DFT results

Mo2Mn4ZnAl (space group No. 166)
functional: DFT-PBE
largest local moment: 1.15 μB
volume magnetization μ0M: 0.34 T
absolute value of the spin polarization at EF: 89 %
energy of the lowest non-ferromagnetic order relative to the ferromagnetic state: 15 meV per magnetic atom

Pb2GeS4 (space group No. 72)
functional: DFT-r2SCAN
E_f: -0.5 eV atom⁻¹

K3In2As3 (space group Cmce)
functional: r2SCAN+rVV10
average volume per atom: 31 Å³ per atom
experimental value: volume 31.15 Å³/atom (diffraction)

GeSiC2 (space group R3m), +2.4% biaxial strain in the (0001) plane
functional: DFT-PBEsol
C13: 30.18 GPa
C33: 429.6 GPa
C44: 108.8 GPa
strain energy per atom: 19.02 meV/atom
⟨σ∥⟩ (tension positive): 10.61 GPa
νH: 0.145